First-principles data

Calculations on holes in Sr₃Ga₂P₄ (space group C2/c) with r²SCAN + spin-orbit coupling yield a peak τ-scaled power factor σS²/τ at 300 K of 3.2 ×10¹⁰ W/(m K² s), a peak τ-scaled power factor σS²/τ at 600 K of 8.5 ×10¹⁰ W/(m K² s) and a peak τ-scaled power factor σS²/τ at 900 K of 16 ×10¹⁰ W/(m K² s).

With r²SCAN+U, we obtain for Ba₂CuFe₂F₁₄ (space group C2/c) (remark: elastically unstable) an elastic modulus c44 of -5.9 GPa, an elastic modulus c55 of 12.0 GPa, an elastic modulus c66 of 19.4 GPa, an elastic modulus c15 of 0.1 GPa, an elastic modulus c25 of -2.1 GPa and an elastic modulus c35 of 0.3 GPa.

With r²SCAN+rVV10, we obtain for orthorhombic BaI₂ (space group Pnma) a bulk-to-shear modulus ratio of 2.53, a longitudinal sound velocity of 2.67 km/s, a sound velocity v_T (shear mode) of 1.36 km/s, an average sound speed v_avg of 1.52 km/s, a Debye temperature θ_D of 131 K and a minimal lattice thermal conductivity (k_min) of 0.25 W m⁻¹ K⁻¹.

Calculations on YCuS₂ (space group P2/m) with r2SCAN yield a hole eff. mass (14° from [101̄]) of 0.96 mₑ, a hole eff. mass (19° from [101]) of 1.0 mₑ and a m_h* along b of 1.1 mₑ.

With r²SCAN+rVV10, we obtain for Y4Bi2PTe (space group P2/m) a compression modulus of 69 GPa.

Calculations on C₁₂H₄I₄O₂S₄ (space group P1̄) with MACE-MPA-0+D3(BJ) (machine-learned potential) (remark: doubtful: it relaxed to a cell whose proportions differ from the given one's by over 8%) yield a formation energy of -0.06 eV/atom.

With r2SCAN, we obtain for Cs₂Rb₂NaAg₃S₄ (space group Fmm2) a formation energy of -0.89 eV/atom.

Calculations on holes in Mg₆ZrS₈ (space group Fm3̄m) with r²SCAN + spin-orbit coupling yield a peak τ-scaled power factor σS²/τ at 300 K of 18 ×10¹⁰ W/(m K² s), a peak τ-scaled power factor σS²/τ at 600 K of 46 ×10¹⁰ W/(m K² s) and a peak τ-scaled power factor σS²/τ at 900 K of 65 ×10¹⁰ W/(m K² s).

With r2SCAN, we obtain for HfNi4Al8 (space group I4/mmm) a 400–700 nm absorption cross section per volume of a sphere in water in the small-particle limit of 16 μm²/μm³ and a 700–1350 nm absorption cross section per volume of a sphere in water in the small-particle limit of 5.3 μm²/μm³.

With r²SCAN+U, we obtain for SrCoRuO₅ (space group C2/c) a maximum on-site magnetic moment of 2.71 Bohr magnetons, a magnetization of 0.11 T and an energy of the lowest non-ferromagnetic order relative to the ferromagnetic state of -254 meV per magnetic atom.

With r2SCAN, we obtain for Sc₂Cr₄Ge₃C₃ (space group C2/c) a main component V_zz of the EFG tensor at Sc of -1.07 ×10²¹ V/m², a (V_xx − V_yy)/V_zz at the Sc site of 0.73, a magnitude of the Sc quadrupole coupling constant of 5.71 MHz and a highest Sc NQR frequency of 1.15 MHz.

With vdW-DF2, we obtain for a sheet of TaMo₂Se₆ (space group Cm) (number of layers: 1) (remark: doubtful: it includes the strain energy of another functional's geometry) a formation energy of -0.47 eV/atom.

With HSE06 + spin-orbit coupling, we obtain for holes in ZnIn2Te4 (space group P-42m) a maximum S²σ/τ at 300 K for abs(S) ≥ 100 μV/K of 4.7 ×10¹⁰ W/(m K² s) and a maximum S²σ/τ at 600 K for abs(S) ≥ 100 μV/K of 20 ×10¹⁰ W/(m K² s).

Calculations on ReGa₅ (space group Cmce) with r2SCAN yield a total DOS at the Fermi energy calculated with SOC of 0.21 per eV per atom.

With r²SCAN+rVV10 shifted to the HSE06 gap, we obtain for CsTl₂PuI₆ (space group P1) a refractive index at 589 nm at 38° to the c axis of 2.01, a refractive index at 589 nm for light polarized at 45° to b of 2.02 and an index of refraction at 589 nm along a principal axis tilted 31° from a of 2.02.

Calculations on oxygen-site fluorine (F_O) in monoclinic AlNbO₄ (Wyckoff site 4i, x = 0.14, y = 0, z = 0.03) with HSE06 yield a (+/0) level relative to the valence band maximum of 3.93 eV and a (+/0) level's depth below the conduction band minimum of 1.18 eV.

With PET-OMat-S (machine-learned potential), we obtain for Nb3Mn8Zn (space group P3m1) (remark: without LO-TO splitting) a top zone-centre optical mode of 334 cm-1.

Calculations on Pd(111) on Nb2O5(110) (B-type pentoxide structure) with r²SCAN+rVV10 (remark: this method failed a lab check: a work of adhesion's change between two substrates) yield a work of interfacial separation per unit area of 1.15 J/m², an adhesion energy W_ad (capped at twice the metal's surface energy) of 1.15 J/m² and a wetting angle θ of 113 deg.

With r2SCAN, we obtain for SrY₂Al₉ (space group R3̄m) a strontium 4d density of states at the Fermi energy per eV per strontium atom of 0.29, an yttrium 4d density of states at the Fermi energy per eV per yttrium atom of 0.52 and an aluminum 3p density of states at the Fermi energy per eV per aluminum atom of 0.21.

With SevenNet-l3i5 (machine-learned potential), we obtain for Mn2NiAl2B2 (space group Cmmm) an average volume per atom of 9.9 A^3/atom.

With r2SCAN, we obtain for C14 ErMg₂ an erbium 5d density of states at the Fermi energy per eV per erbium atom of 1.61.

Calculations on BaCuSn2Se4 (space group Cmcm) with r²SCAN+rVV10 yield a minimum Cu–Se interatomic distance of 2.41 Å, a minimum Sn–Se interatomic distance of 2.83 Å and a minimum Ba–Se interatomic distance of 3.27 Å.

Calculations on CaGe(PO4)2 (space group C2/m) with r2SCAN yield a magnitude of the Ge quadrupole coupling constant of 23.9 MHz, a highest Ge NQR frequency of 3.96 MHz, a main component V_zz of the EFG tensor at P of -3.31 ×10²¹ V/m² and a (V_xx − V_yy)/V_zz at the P site of 0.04.

Calculations on BaSr₂Au (space group R3m) with r2SCAN yield a barium 5d density of states at the Fermi energy per eV per barium atom of 0.17, a strontium 4d density of states at the Fermi energy per eV per strontium atom of 0.083 and a gold 5d density of states at the Fermi energy per eV per gold atom of 0.004.

Calculations on C21H17N (space group P-1) with r²SCAN+rVV10 shifted to the HSE06 gap yield a refractive index at 589 nm at 35° to the c axis of 1.68, a refractive index at 589 nm for light polarized at 39° to b of 1.97 and a refractive index at 589 nm for light polarized at 56° to b of 2.14.

Calculations on cubic CdSe (space group F4̄3m) with MS2 yield an average volume per atom of 28.5 A^3/atom. Measurements on CdSe (P63mc) find a volume of 28.05 Å³/atom (diffraction).

With rVV10, we obtain for C₁₀H₆Cl₂N₂S₂ (space group P1̄) (P = 3 GPa) an average electron effective mass of 0.73 mₑ.

Calculations on Sr₄Ta₂S₉ (space group P2/c) with r2SCAN yield a density ρ of 4.43 g/cm3, an energy relative to competing phases of 33 meV/atom and an atomisation energy per atom of 5.14 eV/atom.

With r2SCAN, we obtain for EuHf(PO4)2 (space group C2/m) a Eu magnetic moment of 6.82 Bohr magnetons.

Calculations on Rb₃KU₂Se₆ (space group C2/m) with r²SCAN+rVV10 yield a Rb 4p PDOS per atom integrated over occupied states of 6.0, an occupied Rb 4p band center relative to the valence band maximum of -11.33 eV, a K 3p PDOS per atom integrated over occupied states of 6.0, an occupied K 3p band center relative to the valence band maximum of -13.45 eV, a U 6d PDOS per atom integrated over occupied states of 2.3 and a U 5f PDOS per atom integrated over occupied states of 2.9.

Calculations on the (110) surface plane of MnRuO₄ (space group I4₁md) (outermost layer 2 O, subsurface MnRu) with r2SCAN yield a surface energy γ of 1.53 J/m².

Calculations on Sr₃SnS₄ (space group Pmm2) with r²SCAN+rVV10 yield a density ρ of 3.96 g/cm3 and an atomisation energy per atom of 4.67 eV/atom.